How well do first-principles methods describe chalcopyrite CdSnAs2 (I-42d)?

### Heat capacity at 300 K
| source | value | notes |
|---|---|---|
| DFT (PBEsol) | 95.48 J/(K mol CdSnAs2) | calculated |
| r²SCAN+rVV10 | 95.6 J/(K mol CdSnAs2) | calculated |
| DFT (r2SCAN) | 95.48 J/(K mol CdSnAs2) | calculated |
| PET-OMAD-S (machine-learned potential) | 95.6 J/(K mol CdSnAs2) | calculated |
| lab | 97.6 J/(mol K) | heat capacity |

### Young's modulus
| source | value | notes |
|---|---|---|
| r²SCAN+rVV10 | 66 GPa | calculated |
| DFT (PBEsol) | 62.38 GPa | calculated |
| optB86b-vdW | 59 GPa | calculated |
| LAK | 66.7 GPa | calculated |
| PBE0 | 71.4 GPa | calculated |
| DFT-LDA | 67.8 GPa | calculated |
| DFT (r2SCAN) | 66.89 GPa | calculated |
| BLYP | 54.6 GPa | calculated |
| hybrid DFT (HSE06) | 69.3 GPa | calculated |
| rVV10 | 54.5 GPa | calculated |
| SCAN | 66.1 GPa | calculated |
| vdW-DF2 | 48 GPa | calculated |
| vdW-DF3-opt2 | 59.2 GPa | calculated |
| DFT (PBE) | 57.33 GPa | calculated |
| lab | 75 GPa | - |
| lab | 75.3 GPa | - |

### Density
| source | value | notes |
|---|---|---|
| DFT (PBEsol) | 5.644 g/cm³ | calculated |
| HSE06+D3 | 5.83 g/cm³ | calculated |
| hybrid DFT (HSE06) | 5.57 g/cm³ | calculated |
| r²SCAN+rVV10 | 5.65 g/cm³ | calculated |
| DFT (PBE) | 5.377 g/cm³ | calculated |
| DFT (r2SCAN) | 5.57 g/cm³ | calculated |
| r²SCANh | 5.62 g/cm³ | calculated |
| lab | 5.72 g/cm³ | chalcopyrite |
| lab | 5.716 g/cm³ | chalcopyrite, X-ray |
| lab | 5.71 g/cm³ | chalcopyrite, 298 K |

### Melting point
| source | value | notes |
|---|---|---|
| DFT (PBEsol) | 611.9 K | calculated |
| lab | 593 °C, or 866 K | DTA |
| lab | 615 °C, or 888 K | - |

### Entropy at 300 K
| source | value | notes |
|---|---|---|
| DFT (PBEsol) | 161 J/(K mol CdSnAs2) | calculated |
| DFT (r2SCAN) | 158.4 J/(K mol CdSnAs2) | calculated |
| PET-OMAD-S (machine-learned potential) | 159.4 J/(K mol CdSnAs2) | calculated |
| lab | 173.3 J/(mol K) | standard entropy |

### Lattice constant c
| source | value | notes |
|---|---|---|
| DFT (PBE) | 12.19 Å | calculated |
| OFR2 | 11.96 Å | calculated |
| BLYP | 12.46 Å | calculated |
| HSEsol | 11.91 Å | calculated |
| DFT (r2SCAN) | 12.03 Å | calculated |
| hybrid DFT (HSE06) | 11.99 Å | calculated |
| DFT (PBEsol) | 12.01 Å | calculated |
| r²SCANh | 11.98 Å | calculated |
| r²SCAN+D4 | 11.98 Å | calculated |
| PBE0 | 12.01 Å | calculated |
| DFT-LDA | 11.89 Å | calculated |
| vdW-DF3-opt2 | 12.08 Å | calculated |
| rev-vdW-DF2 | 12.1 Å | calculated |
| RPBE | 12.31 Å | calculated |
| lab | 11.936 Å | chalcopyrite, 300 K |
| lab | 11.925 Å | chalcopyrite, 298 K |
| lab | 11.918 Å | chalcopyrite, x-ray diffraction |

### Debye temperature
| source | value | notes |
|---|---|---|
| r²SCAN+D3 | 232 K | calculated |
| r²SCAN0 | 249 K | calculated |
| DFT (r2SCAN) | 234.1 K | calculated |
| rev-vdW-DF2 | 214.2 K | calculated |
| DFT (PBEsol) | 225.1 K | calculated |
| revPBE | 218 K | calculated |
| hybrid DFT (HSE06) | 239 K | calculated |
| PBE0 | 243 K | calculated |
| r²SCAN+rVV10 | 230 K | calculated |
| r²SCAN+D4 | 232 K | calculated |
| PBE+D3 | 219 K | calculated |
| DFT (PBE) | 218.8 K | calculated |
| PET-MAD-S 1.6 (machine-learned potential) | 216.7 K | calculated |
| DFT-LDA | 231 K | calculated |
| lab | 228 K | chalcopyrite, ceramic, calorimetric, heat capacity |
| lab | 234.4 K | T -> 0 K |
| lab | 223 K | from elastic constants |

### Transverse speed of sound
| source | value | notes |
|---|---|---|
| AM05 | 2.11 km/s | calculated |
| RPBE | 2.06 km/s | calculated |
| SCAN | 2.13 km/s | calculated |
| DFT-LDA | 2.11 km/s | calculated |
| PET-OMAD-S (machine-learned potential) | 2.086 km/s | calculated |
| DFT (PBE) | 2.04 km/s | calculated |
| DFT (r2SCAN) | 2.147 km/s | calculated |
| PET-OMat-S (machine-learned potential) | 1.891 km/s | calculated |
| PBE+D3 | 2.02 km/s | calculated |
| SevenNet-l3i5 (machine-learned potential) | 1.74 km/s | calculated |
| r²SCAN+D3(BJ) | 2.13 km/s | calculated |
| r²SCAN+D3 | 2.13 km/s | calculated |
| optB86b-vdW | 2.02 km/s | calculated |
| DFT (PBEsol) | 2.055 km/s | calculated |
| lab | 2.06 km/s | - |